Calculated properties

pyrite-type RuS2 by PET-OMAD-S (machine-learned potential) -> frequency of the lowest Γ-point optical mode (negative values denote imaginary frequencies) 169.3 1/cm, orientation-averaged linear thermal expansion coefficient αL(300 K) 6.672 ×10⁻⁶ K⁻¹, average Grüneisen parameter at 300 K 1.462, Cp(300 K) 63.15 J/(mol K), entropy (298.15 K) 57.99 J/(mol K) [experiment: heat capacity = 62.2 J/(mol K) (pyrite type, 298 K), standard entropy = 54.4 J/(mol K) (pyrite type, 298 K)]
Hf2MoAg (Fm-3m) by PBEsol -> frequency of the lowest Γ-point optical mode (negative values denote imaginary frequencies) 140.0 1/cm, orientation-averaged linear thermal expansion coefficient αL(300 K) 8.085 ×10⁻⁶ K⁻¹, average Grüneisen parameter at 300 K 1.718, Cp(300 K) 99.44 J/(mol K), entropy (298.15 K) 155.60 J/(mol K)
In2AsSb (P3m1, No. 156) by PBEsol -> frequency of the lowest Γ-point optical mode (negative values denote imaginary frequencies) 33.12 1/cm, orientation-averaged linear thermal expansion coefficient αL(300 K) 4.643 ×10⁻⁶ K⁻¹, linear thermal expansivity normal to the c-axis at 300 K 4.732 ×10⁻⁶ K⁻¹, linear thermal expansion coefficient parallel to the c axis at 300 K 4.466 ×10⁻⁶ K⁻¹, average Grüneisen parameter at 300 K 0.521, Cp(300 K) 96.28 J/(mol K)
MgSO4 (Cmcm, No. 63), P = 5 GPa by PET-OMAD-S (machine-learned potential) -> frequency of the lowest Γ-point optical mode (negative values denote imaginary frequencies) 152.9 1/cm, orientation-averaged linear thermal expansion coefficient αL(300 K) 9.651 ×10⁻⁶ K⁻¹, average Grüneisen parameter at 300 K 1.049, Cp(300 K) 95.04 J/(mol K), entropy (298.15 K) 83.70 J/(mol K) [experiment: MgSO4 (Cmcm) at ambient pressure: linear thermal expansion coefficient = 12.5 10⁻⁶/K (300 K, neutron powder diffraction); MgSO4 (orthorhombic) at ambient pressure: standard entropy = 91.6 J/(mol K) (298 K); MgSO4 (phase not stated) at ambient pressure: heat capacity = 96.5 J/(mol K) (298 K)]
Ga5P3As2 (I-4m2, No. 119) by r2SCAN -> frequency of the lowest Γ-point optical mode (negative values denote imaginary frequencies) 64.84 1/cm, orientation-averaged linear thermal expansion coefficient αL(300 K) 5.014 ×10⁻⁶ K⁻¹, average Grüneisen parameter at 300 K 0.703, Cp(300 K) 223.9 J/(mol K), entropy (298.15 K) 287.6 J/(mol K)
TiTe (P-6m2, No. 187) by r2SCAN -> frequency of the lowest Γ-point optical mode (negative values denote imaginary frequencies) 225.0 1/cm, orientation-averaged linear thermal expansion coefficient αL(300 K) 10.86 ×10⁻⁶ K⁻¹, linear thermal expansivity normal to the c-axis at 300 K 11.38 ×10⁻⁶ K⁻¹, linear thermal expansion coefficient parallel to the c axis at 300 K 9.797 ×10⁻⁶ K⁻¹, average Grüneisen parameter at 300 K 1.615, Cp(300 K) 48.06 J/(mol K)
AgCu3 (Pmmm, No. 47) by PET-OMAD-S (machine-learned potential) -> frequency of the lowest Γ-point optical mode (negative values denote imaginary frequencies) 111.3 1/cm, orientation-averaged linear thermal expansion coefficient αL(300 K) 14.89 ×10⁻⁶ K⁻¹, average Grüneisen parameter at 300 K 2.052, Cp(300 K) 97.56 J/(mol K), entropy (298.15 K) 139.00 J/(mol K)
Sc4Sb3Se (Pm-3m, No. 221) by PET-OMAD-S (machine-learned potential) -> frequency of the lowest Γ-point optical mode (negative values denote imaginary frequencies) 61.46 1/cm, orientation-averaged linear thermal expansion coefficient αL(300 K) 14.28 ×10⁻⁶ K⁻¹, average Grüneisen parameter at 300 K 1.853, Cp(300 K) 193.92 J/(mol K), entropy (298.15 K) 276.96 J/(mol K)
Cd2HgZnSe4 (P-4m2) by PBEsol -> frequency of the lowest Γ-point optical mode (negative values denote imaginary frequencies) 21.04 1/cm, orientation-averaged linear thermal expansion coefficient αL(300 K) 4.251 ×10⁻⁶ K⁻¹, average Grüneisen parameter at 300 K 0.471, Cp(300 K) 192.64 J/(mol K), entropy (298.15 K) 345.76 J/(mol K)
BaC2 (C2/c, No. 15) by PBEsol -> frequency of the lowest Γ-point optical mode (negative values denote imaginary frequencies) 46.11 1/cm, orientation-averaged linear thermal expansion coefficient αL(300 K) 10.79 ×10⁻⁶ K⁻¹, average Grüneisen parameter at 300 K 0.930, Cp(300 K) 63.48 J/(mol K), entropy (298.15 K) 98.10 J/(mol K) [experiment: BaC2 (I4/mmm): heat capacity = 63.9 J/(mol K) (298.15 K), standard entropy = 87.9 J/(mol K) (298.15 K)]
In3PAs2 (I4/mmm, No. 139) by PBEsol -> frequency of the lowest Γ-point optical mode (negative values denote imaginary frequencies) 34.08 1/cm, orientation-averaged linear thermal expansion coefficient αL(300 K) 17.21 ×10⁻⁶ K⁻¹, average Grüneisen parameter at 300 K 2.087, Cp(300 K) 152.22 J/(mol K), entropy (298.15 K) 263.40 J/(mol K)
V3PdN (Pm-3m) by PET-OMAD-S (machine-learned potential) -> frequency of the lowest Γ-point optical mode (negative values denote imaginary frequencies) 169.4 1/cm, orientation-averaged linear thermal expansion coefficient αL(300 K) 7.671 ×10⁻⁶ K⁻¹, average Grüneisen parameter at 300 K 1.833, Cp(300 K) 104.40 J/(mol K), entropy (298.15 K) 126.20 J/(mol K)
CaSn (Cmcm, No. 63) by PET-OMAD-S (machine-learned potential) -> frequency of the lowest Γ-point optical mode (negative values denote imaginary frequencies) 57.86 1/cm, orientation-averaged linear thermal expansion coefficient αL(300 K) 17.69 ×10⁻⁶ K⁻¹, average Grüneisen parameter at 300 K 1.488, Cp(300 K) 49.46 J/(mol K), entropy (298.15 K) 82.02 J/(mol K) [experiment: standard entropy = 70.7 J/(mol K) (298 K)]
TiW (P4/nmm, No. 129) by PET-OMAD-S (machine-learned potential) -> frequency of the lowest Γ-point optical mode (negative values denote imaginary frequencies) 136.6 1/cm, orientation-averaged linear thermal expansion coefficient αL(300 K) 6.261 ×10⁻⁶ K⁻¹, average Grüneisen parameter at 300 K 1.218, Cp(300 K) 47.60 J/(mol K), entropy (298.15 K) 66.88 J/(mol K)
AuAg (Pmmn) by PBEsol -> frequency of the lowest Γ-point optical mode (negative values denote imaginary frequencies) 53.81 1/cm, orientation-averaged linear thermal expansion coefficient αL(300 K) 15.45 ×10⁻⁶ K⁻¹, average Grüneisen parameter at 300 K 2.771, Cp(300 K) 51.08 J/(mol K), entropy (298.15 K) 88.86 J/(mol K) [experiment: Au0.5Ag0.5 (alloy, Fm-3m): linear thermal expansion coefficient = 16.4 10⁻⁶/K (273 to 373 K, weighing in water at several temperatures)]
PtPd2In (P4/mmm, No. 123) by PBEsol -> frequency of the lowest Γ-point optical mode (negative values denote imaginary frequencies) 111.3 1/cm, orientation-averaged linear thermal expansion coefficient αL(300 K) 11.30 ×10⁻⁶ K⁻¹, average Grüneisen parameter at 300 K 2.496, Cp(300 K) 100.92 J/(mol K), entropy (298.15 K) 157.92 J/(mol K)